DFT results

r²SCAN run on InPd₂Ta in P4/mmm finished: interband ε2 (0.5 eV) = 62, interband ε2 (0.75 eV) = 41, interband ε2 (1 eV) = 19, interband ε2 (1.25 eV) = 15, interband ε2 (1.5 eV) = 14, interband ε2 (2 eV) = 13
r²SCAN+rVV10 run on cubic BaMoO₃(110)/cubic lanthanum oxide (110) stack finished: shortest distance across = 2.36 Å, interface dipole = 1.59 eV
r²SCAN with spin–orbit coupling run on YPS in Pnma (remark: The undoped crystal's own electrons and holes change the coefficient by 10 μV/K or more up to 10¹⁹ per cm³ at 600 K and up to 10²⁰ at 900 K, and the second set's often at heavier doping and lower temperature too. Those values, of which some even have their sign reversed, hang on the gap, and on giving electrons and holes the same relaxation time. r2SCAN usually makes a gap too narrow. HSE06 gives these bands a gap of 0.89 eV) finished: undoped Seebeck coefficient (c, 300 K) = 1003 μV/K, undoped Seebeck coefficient (c, 600 K) = 587 μV/K, undoped Seebeck coefficient (c, 900 K) = 345 μV/K
r²SCAN and r²SCAN+rVV10 run on BaF₁₀Se₂ in C2/c finished: electronic permittivity = 2.51, ionic permittivity = 5.11, refractive index = 1.59, birefringence = 0.103, reflectance below the gap = 0.051, electronic polarisability = 14.5 Å³ per formula unit
r²SCAN run on Ge₂NiSr in Cmcm finished: elastic constant (C44) = 56.6 GPa, elastic constant (C55) = 38.4 GPa, elastic constant (C66) = 48.5 GPa
GGA-PBEsol run on In₂LaO₆Sc in R3̄, +1.6% uniaxial strain along [11-20], other dimensions held finished: calculated smallest direct gap = 2.813 eV
r²SCAN+rVV10 shifted to the HSE06 gap run on Ba5Sb8S17 in C2/c finished: calculated onset above band gap = 0.14 eV, onset of direct absorption at 10 per μm = 2.78 eV, direct absorption at 589 nm = 0.00 per μm, efficiency of an ideal solar cell 0.5 μm thick by direct absorption = 12.3 %
r²SCAN run on F₄FrH₅I₂O₆ in P2₁/c finished: nearest neighbours (H–O) = 0.99 Å, nearest neighbours (I–O) = 1.77 Å, nearest neighbours (I–F) = 2.00 Å, nearest neighbours (Fr–F) = 3.15 Å
r²SCAN+U run on Cl₆InPuV in P3̄1c finished: field gradient Vzz (In) = -1.47 ×10²¹ V/m², field gradient's asymmetry (In) = 0.25, quadrupole coupling size (In) = 27.5 MHz, highest NQR line (In) = 4.56 MHz, field gradient Vzz (V) = -0.172 ×10²¹ V/m², field gradient's asymmetry (V) = 0.70
r²SCAN run on Mg4Rh3Pt in I4/mmm finished: shear modulus = 67.3 GPa, Young's modulus = 172 GPa, Poisson ratio = 0.28, density = 8.39 g/cm³, hydrostatic bulk modulus = 131 GPa, universal anisotropy index = 0.32
r²SCAN+rVV10 run on a-Ge₃₆In₅Se₅₉ (remark: a learned potential made the glass; this method failed its lab check; its conductivities tend to be low) finished: Allen-Feldman thermal conductivity (600 K) = 0.181 W/(m K)
r²SCAN run on CrNpS₆Sr₂ in P2₁/c finished: quadrupole coupling size (Cr) = 3.09 MHz, highest NQR line (Cr) = 1.56 MHz
N12 run on Fe₈MgTa₃ in Cm, Oᵢ× defect, 36-atom cell, from the pure elements (remark: doubtful: it includes the strain energy of another functional's geometry) finished: defect formation energy = -1.62 eV
r²SCAN run on Ag₂GeS₃ in Cc finished: volume = 22.2 Å³ per atom [measured: Ag2GeS3 (Cmc21): volume = 22.06 Å³/atom (diffraction)]
r²SCAN run on potassium nickel(IV) periodate in P312 (remark: signs depend on the cell's orientation) finished: ions' part of the Pockels coefficient (r22) = 0.96 pm/V, ions' part of the Pockels coefficient (r41) = -0.11 pm/V
r²SCAN+rVV10 run on C₁₂H₃₈CuN₁₆O₁₂ in P1̄ finished: energy above hull = 314 meV/atom, cohesive energy = 4.06 eV/atom, density = 1.69 g/cm³